Computed values

Task: estimate the DFT (PBEsol) result for Al3GaPd4La2 (P-4m2) ([001] axis strained uniaxially by -1.2%).
Answer: V/N 19.2 Å³/atom

Q: What does DFT-LDA give for Ir2LaB2N (I4/mmm)?
A: The V/N is 12.4 Å³/atom.

Task: estimate the r2SCAN+rVV10 result for KSi3P2 (C2/m).
Answer: V/N 22.1 Å³/atom

Task: estimate the r2SCAN+rVV10 result for ReLi2Br6 (C2/m).
Answer: V/N 25.5 Å³/atom

Q: What does r2SCAN meta-GGA give for In2Rh7Ba3 (R-3m)?
A: The V/N is 20.3 Å³/atom.

Task: estimate the SCAN+rVV10 result for CdNaCsS2 (I-4m2).
Answer: V/N 27.3 Å³/atom

Q: What does DFT (PBEsol) give for Cd5S2SeTe2 (I4mm)?
A: The V/N is 24.8 Å³/atom.

Task: estimate the r2SCAN meta-GGA result for Sc5ZrIn6 (Immm).
Answer: V/N 22.2 Å³/atom

Task: estimate the MACE-MPA-0 (machine-learned potential) result for Ru4RhHf5 (P4/mmm).
Answer: V/N 17.2 Å³/atom

Q: What does r2SCAN+rVV10 give for Y2Te2S (Ibam)?
A: The V/N is 29.2 Å³/atom.

Q: What does DFT (PBEsol) give for rock-salt LiBr?
A: The V/N is 19.8 Å³/atom.
When it is measured, the volume is 20.81 Å³/atom (diffraction).

Q: What does HISS give for SnInCa (P6_3/mmc)?
A: The V/N is 26.8 Å³/atom.

Task: estimate the r2SCAN+rVV10 result for YTeS (Immm).
Answer: V/N 26.1 Å³/atom

Task: estimate the PBE+D3 result for 1T-CrTe2 (remark: D3 may have made this false).
Answer: V/N 24.1 Å³/atom

Q: What does r2SCAN+U give for SnNpTlCl6 (P-31c)?
A: The V/N is 34.6 Å³/atom.

Q: What does PET-OMAD-S (machine-learned potential) give for AgSrGe3 (Fmm2)?
A: The V/N is 21.4 Å³/atom.

Task: estimate the r2SCANh result for Ga4GeSe4 (I-4).
Answer: V/N 24.4 Å³/atom

Q: What does r2SCAN meta-GGA give for CaAg2SiF8 (P2/m)?
A: The V/N is 14.1 Å³/atom.

Task: estimate the PET-OMat-S (machine-learned potential) result for LaMnC2 (P41).
Answer: V/N 14.1 Å³/atom

Q: What does vdW-DF3-opt2 give for Cu3Au-type PbPd3?
A: The V/N is 16.9 Å³/atom.
In experiments on PbPd3 (Pm-3m), the volume is 16.16 Å³/atom (diffraction).

Q: What does r2SCAN meta-GGA give for Fe2Sc5Te2 (Cmcm)?
A: The V/N is 21.4 Å³/atom.

Task: estimate the DFT (PBEsol) result for Ga3InP2As2 (R3m) (external pressure of 8 GPa).
Answer: V/N 20.7 Å³/atom

Q: What does PET-MAD-S 1.6 (machine-learned potential) give for Al3GaN2Sb2 (P-4m2)?
A: The V/N is 18.4 Å³/atom.

Task: estimate the HSEsol result for Zn2Cd2MgS5 (Imm2) (biaxially strained by -0.5% in the (001) plane).
Answer: V/N 21.8 Å³/atom

Task: estimate the r2SCAN meta-GGA result for CsPO3 (Pnma).
Answer: V/N 19.8 Å³/atom

Q: What does r2SCANh give for Mo3Zn2N (P4132)?
A: The V/N is 12.8 Å³/atom.

Q: What does PET-OMat-S (machine-learned potential) give for V3C2 (R-3c)?
A: The V/N is 10.3 Å³/atom.

Q: What does MACE-MPA-0 (machine-learned potential) give for SrB2S4 (R-3) (biaxially strained by +2% in the (0001) plane)?
A: The V/N is 24.0 Å³/atom.
Experiment gives unstrained SrB2S4 (R-3) a volume of 21.93 Å³/atom (diffraction).

Task: estimate the r2SCAN meta-GGA result for NaV2Se3S (Pm).
Answer: V/N 22.3 Å³/atom

Q: What does HSE06 hybrid DFT give for Au2Ga2P2SbAs (P2)?
A: The V/N is 22.9 Å³/atom.

Task: estimate the r2SCAN meta-GGA result for Cr2PrSi2C (P4/mmm).
Answer: V/N 14.7 Å³/atom

Task: estimate the r2SCAN meta-GGA result for Sn4Cu (Ccce) ([010] axis strained uniaxially by +1%).
Answer: V/N 24.1 Å³/atom